| Element | Ionization energy (kJ/mol) |
|---|---|
| Ti | 659 |
| Pt | 864 |
| Eu | 547 |
| Yb | 603 |
| Ca | 590 |
| S | 1000 |
| Ru | 710 |
| Sc | 633 |
| Rb | 403 |
| Cl | 1251 |